1. Al3InSi2O10 in Pnn2: DFT-r2SCAN volume 11.6 Å³/atom
2. Cd5S2Se2Te in P1, Cm ordered phase, 47% dissimilar pairs: DFT-HSE06 calculated band gap 0.00 eV
3. Ba6Pd2S in P21/c: DFT-r2SCAN field gradient Vzz (S) 1.59 ×10²¹ V/m², field gradient's asymmetry (S) 0.12, quadrupole coupling size (S) 2.66 MHz, highest NQR line (S) 1.33 MHz
4. Mg2Al in P-62m: DFT-r2SCAN resistivity times mean free path along worst axis 12.8 ×10⁻¹⁶ Ω m²
5. NbS2ICl in P-1: r2SCAN+rVV10 nearest neighbours (S–S) 2.02 Å, nearest neighbours (Nb–S) 2.47 Å, nearest neighbours (Nb–Cl) 2.57 Å, nearest neighbours (Nb–I) 2.96 Å
6. Mg4In5Sn in P4/mmm: DFT-r2SCAN formation energy -0.08 eV/atom
7. InNpO4 in Cmmm: DFT-r2SCAN energy above hull 37 meV/atom, cohesive energy 5.69 eV/atom, density 8.38 g/cm³, formation energy with spin-orbit coupling -2.695 eV/atom
8. CsNbOCl4 in C2: r2SCAN+rVV10 nearest neighbours (Nb–O) 1.75 Å, nearest neighbours (Nb–Cl) 2.38 Å, nearest neighbours (Cs–Cl) 3.40 Å
9. OsO2/GaP(110) interface: r2SCAN with HSE06 band edges (remark: this method failed its lab check) electron barrier 1.10 eV, hole barrier 1.14 eV
10. Ba2ZnB2O6 in R-3m: WC volume 12.3 Å³/atom; vs observed: Ba2ZnB2O6 (Pca21): volume = 15.12 Å³/atom (diffraction)
11. Mn2Pt2O7 in Fd-3m: DFT-r2SCAN Curie temperature 416 K, mean field temperature 567 K, Curie Weiss temperature 567 K
12. CaPt4Ag in F-43m: DFT-r2SCAN nearest neighbours (Pt–Pt) 2.66 Å, nearest neighbours (Ca–Pt) 3.12 Å, nearest neighbours (Pt–Ag) 3.12 Å
13. NiPd2Pt in P4mm: DFT-r2SCAN reflectance (450 nm) 63 %, reflectance (550 nm) 71 %, reflectance (633 nm) 75 %, reflectance (650 nm) 75 %
14. Bi2CuO4 (copper bismuthate) in I4cm: r2SCAN and HSE06 elastic constant (C11) 115 GPa, elastic constant (C12) 76.7 GPa, elastic constant (C13) -6.9 GPa, elastic constant (C33) 99.0 GPa, elastic constant (C44) 13.7 GPa, elastic constant (C66) 65.9 GPa
15. Hf2N2S in P-3m1, at 600 K: DFT-r2SCAN frequency below which heat is carried (50%) 85 cm-1, frequency below which heat is carried (90%) 217 cm-1
16. Ag3SnF7 in R3m: DFT-r2SCAN onset of strong absorption (10 per μm) 4.280 eV, reflectance at 589 nm 8.455 %, refractive index at 589 nm 1.812, extinction coefficient at 589 nm 0.102, refractive index at 193 nm 1.692, extinction coefficient at 193 nm 0.267
17. NaLi2Ba3Ag2Po2Te6 in Cmm2: r2SCAN+rVV10 volume 30.8 Å³/atom
18. TaPt2 in I4/mmm: DFT-PBEsol (remark: without LO-TO splitting) highest zone-center phonon frequency 178 cm-1
19. Pd6Ga2Sb in P-62m: DFT-r2SCAN colour CIELAB (L*) 80, colour CIELAB (a*) -3, colour CIELAB (b*) 3, colour CIELAB (C*) 4
20. ZrTiCS in P63mc: DFT-r2SCAN nearest neighbours (Ti–C) 2.19 Å, nearest neighbours (Zr–C) 2.30 Å, nearest neighbours (Ti–S) 2.54 Å
21. Cd2SeS in P-4m2, antisite selenium on the cadmium sublattice, growth conditions giving the lowest defect formation energy: r2SCAN+rVV10 with HSE06 band edges (remark: further charges may be stable) formation energy with Fermi level at valence band top (charge +2) 0.92 eV, formation energy with Fermi level at valence band top (charge +1) 1.09 eV, formation energy with Fermi level at valence band top (charge 0) 1.60 eV
22. CaZnSnN2 in R3m: DFT-r2SCAN formation energy -0.47 eV/atom
23. Bi2Mg4O9 in P-3c1, native magnesium interstitial, at the chemical potentials of the host's decomposition phases: r2SCAN with HSE06 band edges (remark: further charges may be stable) formation energy with Fermi level in mid gap 0.51 eV
24. Pt2Sn3 in P21/m: r2SCAN+rVV10 (remark: doubtful: it includes the strain energy of another functional's geometry) formation energy -0.49 eV/atom